Computed values

| formula | space group | theory | mean atomic volume [Å3/atom] | experiment |
|---|---|---|---|---|
| SrAg₂GeTe₄ | No. 23 | r2SCAN+rVV10 | 30 | - |
| Tl₂CuCdBr₆ | No. 87 | r2SCAN+rVV10 | 29 | - |
| Cd₂HgTe₃ | No. 156 | PBEsol | 34 | - |
| NiAuIn4 | P4/mmm | r2SCAN | 21 | - |
| Na₂Pa₂ZrSe₆ | No. 12 | r2SCAN+rVV10 | 26 | - |
| LiTl₂ScCl₆ | No. 225 | r2SCAN+rVV10 | 24 | - |
| C₈H₆BrCl₃O | No. 2 | r2SCAN+rVV10 | 13 | volume 13.93 Å³/atom (293 K, diffraction) |
| RuNiGe₂Si₂ | No. 166 | PBEsol | 15 | - |
| Tl2TeS3 | Pnma | r2SCAN+rVV10 | 27 | volume 27.41 Å³/atom (293 K, diffraction) |
| SiTeS | P21/c | HSE06 | 34 | - |
| BiRuF₆ | No. 148 | r2SCAN | 15 | - |
| CsRbLiCdF6 | F-43m | LDA | 14 | - |